* orthorhombic NiPd4O5 (Cccm, No. 66): r2SCAN+U modulus of elasticity in shear 41 GPa, elastic modulus 114 GPa
* trigonal HfTa2Cr8Al (P3m1, No. 156): DFT-r2SCAN modulus of elasticity in shear 84.7 GPa, elastic modulus 226 GPa, Poisson coefficient 0.33, calculated density 9.98 g/cm³, bulk modulus of elasticity 228 GPa, elastic anisotropy index Aᵁ 0.06
* Mn3NiN antiperovskite: DFT-r2SCAN modulus of elasticity in shear 85.3 GPa, elastic modulus 212 GPa, Poisson coefficient 0.24, calculated density 6.75 g/cm³, bulk modulus of elasticity 137 GPa, elastic anisotropy index Aᵁ 0.27
* tetragonal CoRh3Al4 (P4/mmm, No. 123): DFT-r2SCAN modulus of elasticity in shear 119 GPa, elastic modulus 300 GPa, Poisson coefficient 0.26, calculated density 7.73 g/cm³, bulk modulus of elasticity 206 GPa, elastic anisotropy index Aᵁ 0.06
* ZrAsSe (Immm): r2SCAN+rVV10 modulus of elasticity in shear 70 GPa, elastic modulus 171 GPa
* cubic Ba2NiTeO6 (Fm-3m, No. 225): r2SCAN+U modulus of elasticity in shear 77.4 GPa, elastic modulus 195 GPa, Poisson coefficient 0.26, calculated density 6.91 g/cm³, bulk modulus of elasticity 135 GPa, elastic anisotropy index Aᵁ 0.31 [measured: Ba2NiTeO6 (12-layer polytype, R-3m): bulk modulus = 102 GPa (powder, synchrotron XRD in diamond anvil cell)]
* NiAl5 (I4/mcm): DFT-r2SCAN modulus of elasticity in shear 59.5 GPa, elastic modulus 150 GPa, Poisson coefficient 0.26, calculated density 3.46 g/cm³, bulk modulus of elasticity 104 GPa, elastic anisotropy index Aᵁ 0.22
* tetragonal LaScPd (P4/nmm, No. 129): DFT-r2SCAN modulus of elasticity in shear 15.0 GPa, elastic modulus 41.8 GPa, Poisson coefficient 0.40, calculated density 6.37 g/cm³, bulk modulus of elasticity 66.4 GPa, elastic anisotropy index Aᵁ 0.68
* Zr5Si2Sb2 (Cmce): DFT-r2SCAN modulus of elasticity in shear 31.5 GPa, elastic modulus 86.8 GPa, Poisson coefficient 0.38, calculated density 6.67 g/cm³, bulk modulus of elasticity 119 GPa, elastic anisotropy index Aᵁ 22
* tetragonal Y2FeIr4Si3 (P-4m2, No. 115): DFT-r2SCAN modulus of elasticity in shear 68.7 GPa, elastic modulus 184 GPa, Poisson coefficient 0.34, calculated density 10.9 g/cm³, bulk modulus of elasticity 189 GPa, elastic anisotropy index Aᵁ 0.21
* Ca5Pd6Si6 (Im-3m): DFT-r2SCAN modulus of elasticity in shear 51.2 GPa, elastic modulus 128 GPa, Poisson coefficient 0.25, calculated density 5.11 g/cm³, bulk modulus of elasticity 86.3 GPa, elastic anisotropy index Aᵁ 0.05
* monoclinic NaPbB5O9 (P21/c, No. 14): DFT-r2SCAN modulus of elasticity in shear 26.5 GPa, elastic modulus 63.9 GPa, Poisson coefficient 0.20, calculated density 4.01 g/cm³, bulk modulus of elasticity 30.0 GPa, elastic anisotropy index Aᵁ 2.6
* tetragonal Co2NiGa3 (P4/mmm, No. 123): DFT-r2SCAN modulus of elasticity in shear 77.6 GPa, elastic modulus 203 GPa, Poisson coefficient 0.31, calculated density 9.05 g/cm³, bulk modulus of elasticity 178 GPa, elastic anisotropy index Aᵁ 1.0
* La3Pd4Zn4 (Immm): r2SCAN+rVV10 modulus of elasticity in shear 20 GPa, elastic modulus 56 GPa
* tetragonal ScIn2 (I41/amd, No. 141): DFT-r2SCAN modulus of elasticity in shear 37.2 GPa, elastic modulus 94.5 GPa, Poisson coefficient 0.27, calculated density 6.72 g/cm³, bulk modulus of elasticity 68.3 GPa, elastic anisotropy index Aᵁ 0.16
* Ba3Mg4Sn4 (Immm): DFT-r2SCAN modulus of elasticity in shear 30.7 GPa, elastic modulus 72.8 GPa, Poisson coefficient 0.18, calculated density 4.83 g/cm³, bulk modulus of elasticity 38.3 GPa, elastic anisotropy index Aᵁ 0.24
* monoclinic Ba2Sr(BO3)2 (C2/m, No. 12): DFT-r2SCAN modulus of elasticity in shear 34.0 GPa, elastic modulus 89.5 GPa, Poisson coefficient 0.32, calculated density 4.93 g/cm³, bulk modulus of elasticity 76.4 GPa, elastic anisotropy index Aᵁ 1.4
* tetragonal SrRhIrGa2 (I-4m2, No. 119): DFT-r2SCAN modulus of elasticity in shear 48.3 GPa, elastic modulus 123 GPa, Poisson coefficient 0.27, calculated density 9.03 g/cm³, bulk modulus of elasticity 88.1 GPa, elastic anisotropy index Aᵁ 0.28
* orthorhombic Ra2GaSbS5 (Pnma, No. 62): r2SCAN+rVV10 modulus of elasticity in shear 18 GPa, elastic modulus 44.8 GPa
* tetragonal ScVPt6 (P4/mmm, No. 123): DFT-r2SCAN modulus of elasticity in shear 106 GPa, elastic modulus 277 GPa, Poisson coefficient 0.30, calculated density 17.2 g/cm³, bulk modulus of elasticity 236 GPa, elastic anisotropy index Aᵁ 0.28
* monoclinic KHS2O7 (P21/c, No. 14): DFT-r2SCAN modulus of elasticity in shear 8.5 GPa, elastic modulus 21.9 GPa, Poisson coefficient 0.28, calculated density 2.38 g/cm³, bulk modulus of elasticity 16.6 GPa, elastic anisotropy index Aᵁ 0.45
* monoclinic Sc3Hf2ZrN6 (C2/m, No. 12): DFT-r2SCAN modulus of elasticity in shear 181 GPa, elastic modulus 434 GPa, Poisson coefficient 0.20, calculated density 7.99 g/cm³, bulk modulus of elasticity 241 GPa, elastic anisotropy index Aᵁ 0.02
* trigonal Li3Ca2NbP4 (P-3m1, No. 164): DFT-r2SCAN modulus of elasticity in shear 35 GPa, elastic modulus 86 GPa
* BaAu2AsSe4 (I222): r2SCAN+rVV10 modulus of elasticity in shear 5.9 GPa, elastic modulus 16.8 GPa, Poisson coefficient 0.41, calculated density 6.94 g/cm³, bulk modulus of elasticity 32.6 GPa, elastic anisotropy index Aᵁ 12
* rhombohedral Mn7F16 (R-3, No. 148): r2SCAN+U modulus of elasticity in shear 25.8 GPa, elastic modulus 69.0 GPa, Poisson coefficient 0.34, calculated density 3.64 g/cm³, bulk modulus of elasticity 69.9 GPa, elastic anisotropy index Aᵁ 0.44
* monoclinic LaY5P6 (C2/m, No. 12): DFT-r2SCAN modulus of elasticity in shear 60.0 GPa, elastic modulus 146 GPa, Poisson coefficient 0.22, calculated density 4.48 g/cm³, bulk modulus of elasticity 86.8 GPa, elastic anisotropy index Aᵁ 0.38
* monoclinic K2Co(HPO3)2·2H2O (C2/m, No. 12): r2SCAN+U modulus of elasticity in shear 9.4 GPa, elastic modulus 25.8 GPa, Poisson coefficient 0.37, calculated density 2.51 g/cm³, bulk modulus of elasticity 30.0 GPa, elastic anisotropy index Aᵁ 11
* cubic Sb2O3 (Fd-3m, No. 227): DFT-r2SCAN modulus of elasticity in shear 14 GPa, elastic modulus 33 GPa
* rhombohedral Ta3WSeS7 (R3m, No. 160): r2SCAN+rVV10 modulus of elasticity in shear 34.5 GPa, elastic modulus 85.6 GPa, Poisson coefficient 0.24, calculated density 7.31 g/cm³, bulk modulus of elasticity 40.0 GPa, elastic anisotropy index Aᵁ 5.4
* KBi(SO4)Cl2 (P212121): DFT-r2SCAN modulus of elasticity in shear 12.6 GPa, elastic modulus 31.9 GPa, Poisson coefficient 0.27, calculated density 3.85 g/cm³, bulk modulus of elasticity 21.8 GPa, elastic anisotropy index Aᵁ 0.94
* Ir3PtB3 (R-3): DFT-r2SCAN modulus of elasticity in shear 68.9 GPa, elastic modulus 188 GPa, Poisson coefficient 0.36, calculated density 15.4 g/cm³, bulk modulus of elasticity 220 GPa, elastic anisotropy index Aᵁ 3.0
* orthorhombic LuTiTaO6 (Pna21, No. 33): DFT-r2SCAN modulus of elasticity in shear 101 GPa, elastic modulus 258 GPa